First-principles data

- Al8Fe4Y (I4/mmm), j: 0.6, double counting: fixed, bands: r2scan, kelvin: 600: r2SCAN+DMFT at 600 K with J = 0.6 eV and a fixed double counting, paramagnetic paramagnet's gap by DMFT 0.0 eV, paramagnet's largest lasting local moment along one axis by DMFT 0.70 μB, largest instantaneous local moment along one axis by DMFT 1.74 μB
- Mn5C2 (C2/c), double counting: fixed, bands: r2scan, kelvin: 600: r2SCAN+DMFT at 600 K with a fixed double counting, paramagnetic paramagnet's gap by DMFT 0.0 eV, lasting local moment by DMFT 1.75 μB, instantaneous local moment by DMFT 2.63 μB
- multilayer C2Ti3 MXene: r2SCAN+DMFT at 600 K with a fixed double counting, paramagnetic paramagnet's gap by DMFT 0.0 eV, mass enhancement by DMFT 1.12, electronic heat capacity coefficient γ by DMFT, per formula unit 3.5 mJ/(mol K²), instantaneous local moment by DMFT 1.53 μB, lasting local moment by DMFT 0.07 μB
- BeCo2 (I4/mcm), double counting: fixed, bands: pbesol, kelvin: 600: PBEsol+DMFT at 600 K with a fixed double counting, paramagnetic paramagnet's gap by DMFT 0.0 eV, mass enhancement by DMFT 2.01, electronic heat capacity coefficient γ by DMFT, per formula unit 53.1 mJ/(mol K²), paramagnet's largest lasting local moment along one axis by DMFT 0.63 μB, largest instantaneous local moment along one axis by DMFT 1.50 μB
- Co2LiO4 (C2/c), j: 0.3, double counting: following, bands: pbesol, kelvin: 600: PBEsol+DMFT at 600 K with J = 0.3 eV, paramagnetic (remark: probably too wide) paramagnet's gap by DMFT 0.6 eV
- Fe3La4Ru (R-3m), double counting: fixed, bands: r2scan, kelvin: 600: r2SCAN+DMFT at 600 K with a fixed double counting, paramagnetic paramagnet's gap by DMFT 0.0 eV, paramagnet's largest lasting local moment along one axis by DMFT 1.13 μB, largest instantaneous local moment along one axis by DMFT 2.08 μB
- Co7Cr5Ga4 (P-43m), double counting: fixed, kelvin: 600: PBEsol+DMFT at 600 K with a fixed double counting, paramagnetic paramagnet's gap by DMFT 0.0 eV, mass enhancement by DMFT 2.90, electronic heat capacity coefficient γ by DMFT, per formula unit 300.6 mJ/(mol K²), lasting local moment by DMFT 1.90 μB, instantaneous local moment by DMFT 2.69 μB
- CoInPdSc (P4/nmm), j: 0.44, double counting: fixed, bands: pbesol, kelvin: 300: PBEsol+DMFT at 300 K with J = 0.44 eV and a fixed double counting, paramagnetic paramagnet's gap by DMFT 0.0 eV, mass enhancement by DMFT 1.57, electronic heat capacity coefficient γ by DMFT, per formula unit 16.7 mJ/(mol K²), paramagnet's largest lasting local moment along one axis by DMFT 0.28 μB, largest instantaneous local moment along one axis by DMFT 1.37 μB
- MnCo5Ga4 (P4/mmm): PBEsol+DMFT at 600 K with a fixed double counting, paramagnetic paramagnet's gap by DMFT 0.0 eV, largest instantaneous local moment along one axis by DMFT 3.62 μB, paramagnet's largest lasting local moment along one axis by DMFT 3.44 μB
- C2Mn2SiTa (P63/mmc), double counting: fixed, bands: r2scan, kelvin: 600: r2SCAN+DMFT at 600 K with a fixed double counting, paramagnetic paramagnet's gap by DMFT 0.0 eV, paramagnet's largest lasting local moment along one axis by DMFT 1.07 μB, largest instantaneous local moment along one axis by DMFT 2.17 μB
- Fe6CoIrPt (P-3m1), double counting: fixed, bands: r2scan, kelvin: 600: r2SCAN+DMFT at 600 K with a fixed double counting, paramagnetic paramagnet's gap by DMFT 0.0 eV, paramagnet's largest lasting local moment along one axis by DMFT 2.47 μB, largest instantaneous local moment along one axis by DMFT 2.73 μB
- CrFeP (Pnma): PBEsol+DMFT at 600 K with a fixed double counting, paramagnetic paramagnet's gap by DMFT 0.0 eV, largest instantaneous local moment along one axis by DMFT 2.61 μB, paramagnet's largest lasting local moment along one axis by DMFT 1.78 μB
- CCaCo (P42/mmc), double counting: fixed, bands: r2scan, kelvin: 600: r2SCAN+DMFT at 600 K with a fixed double counting, paramagnetic paramagnet's gap by DMFT 0.0 eV, paramagnet's largest lasting local moment along one axis by DMFT 0.90 μB, largest instantaneous local moment along one axis by DMFT 1.52 μB
- Fe5GeSi4 (P212121), double counting: fixed, bands: pbesol, kelvin: 600: PBEsol+DMFT at 600 K with a fixed double counting, paramagnetic paramagnet's gap by DMFT 0.0 eV, mass enhancement by DMFT 1.65, electronic heat capacity coefficient γ by DMFT, per formula unit 39.9 mJ/(mol K²), paramagnet's largest lasting local moment along one axis by DMFT 0.48 μB, largest instantaneous local moment along one axis by DMFT 1.70 μB
- NiSb3Zr5 (P63/mcm): PBEsol+DMFT at 600 K with a fixed double counting, paramagnetic paramagnet's gap by DMFT 0.0 eV, mass enhancement by DMFT 1.04, electronic heat capacity coefficient γ by DMFT, per formula unit 18.2 mJ/(mol K²), instantaneous local moment by DMFT 1.063 μB, lasting local moment by DMFT 0.07 μB
- Cr2GaN MAX phase, double counting: fixed, bands: pbesol, kelvin: 600: PBEsol+DMFT at 600 K with a fixed double counting, paramagnetic paramagnet's gap by DMFT 0.0 eV, mass enhancement by DMFT 2.04, electronic heat capacity coefficient γ by DMFT, per formula unit 22.4 mJ/(mol K²), paramagnet's largest lasting local moment along one axis by DMFT 0.92 μB, largest instantaneous local moment along one axis by DMFT 2.19 μB
- Ti2MoFe6 (P-62m): PBEsol+DMFT at 600 K with a fixed double counting, paramagnetic paramagnet's gap by DMFT 0.0 eV, mass enhancement by DMFT 1.87, electronic heat capacity coefficient γ by DMFT, per formula unit 72.1 mJ/(mol K²), largest instantaneous local moment along one axis by DMFT 2.01 μB, paramagnet's largest lasting local moment along one axis by DMFT 0.86 μB
- lacunar spinel GaNb4S8: PBEsol+DMFT at 600 K with a fixed double counting, paramagnetic paramagnet's gap by DMFT 0.0 eV, mass enhancement by DMFT 1.15, electronic heat capacity coefficient γ by DMFT, per formula unit 17.7 mJ/(mol K²), largest instantaneous local moment along one axis by DMFT 1.68 μB, paramagnet's largest lasting local moment along one axis by DMFT 0.19 μB [experimental value: band gap 0.13 eV (cubic lacunar spinel, single crystal, 300 K, infrared reflectivity)]
- C3Mo2V2 (C2/m): PBEsol+DMFT at 600 K with a fixed double counting, paramagnetic paramagnet's gap by DMFT 0.0 eV, mass enhancement by DMFT 1.17, electronic heat capacity coefficient γ by DMFT, per formula unit 10.5 mJ/(mol K²), largest instantaneous local moment along one axis by DMFT 1.75 μB, paramagnet's largest lasting local moment along one axis by DMFT 0.10 μB
- Mn3NiZr2 (P63/mmc), double counting: fixed, bands: r2scan, kelvin: 600: r2SCAN+DMFT at 600 K with a fixed double counting, paramagnetic paramagnet's gap by DMFT 0.0 eV, paramagnet's largest lasting local moment along one axis by DMFT 1.64 μB, largest instantaneous local moment along one axis by DMFT 2.60 μB